compound  space group  case  functional  volume [Å³/atom]  lab value
As2B3InSb2  Amm2, #38  (001) in-plane biaxial strain of -1.5%  r2SCAN+D3(BJ)-ATM  18.9  -
GePb2Si5  P3m1, #156  -  DFT (PBEsol)  24.6  -
TlCaF3  R3c  -  DFT (r2SCAN)  17.5  -
sodium cerium thorium telluride Na3CeTh2Te6  C2/m, #12  -  r2SCAN+rVV10  32.4  -
Ra2Y2O5  Pbam  -  DFT (r2SCAN)  18.6  -
C11b PdTi2  -  (100) in-plane biaxial strain of -4.5%  PET-OMat-S (machine-learned potential)  15.6  unstrained PdTi2 (I4/mmm): volume = 16.00 Å³/atom (diffraction)
SrFe2As2 (Sr-122)  I4/mmm, #139  -  optB86b-vdW  18.3  volume = 19.04 Å³/atom (diffraction)
cubic magnesium peroxide  -  -  PBEsol+D3  9.5  -
Br6InSbTl2  R3, #146  -  r2SCAN+rVV10  34.2  -
Ca5Au4Ga intermetallic  P4/mmm, #123  -  DFT (PBEsol)  22.9  -
Sb3Se6Te  P21/m, #11  -  r2SCAN+rVV10  29.5  -
wurtzite-derived Mg2N3P  -  uniaxial [001] strain of +0.5%  MACE-MPA-0 (machine-learned potential)  11.1  unstrained Mg2N3P (Cmc21): volume = 10.87 Å³/atom (diffraction)
Ag2CdGeSe2Te2  C2, #5  -  MS0  28.8  -
La2Fe3Sn5 intermetallic  P-1, #2  -  DFT (r2SCAN)  23.7  -
Al2As2CsO7Rb  Imm2, #44  -  DFT (r2SCAN)  18.3  -
wurtzite gallium antimonide  -  -  hybrid DFT (HSE06)  28.9  -
BeZnSe2  R3m  -  r2SCAN+D3(BJ)-ATM+SOC  19.7  -
strontium tantalum niobium oxide Sr2TaNbO6  Fm-3m, #225  -  DFT (r2SCAN)  13.2  -
indium carbide In3C2  Pmmm, #47  -  DFT (r2SCAN)  19.6  -
PdAu intermetallic  C2/m, #12  -  rVV10  17.2  -
As2BaOZr2  P4/mmm, #123  -  DFT (r2SCAN)  23.1  -
MnCrB8  P2/m  -  PET-OMat-S (machine-learned potential)  7.3  -
CaLi intermetallic  Pm-3m, #221  -  DFT (PBEsol)  30.5  -
zinc tin telluride Zn3SnTe4  I-42m, #121  -  hybrid DFT (HSE06)  32.9  -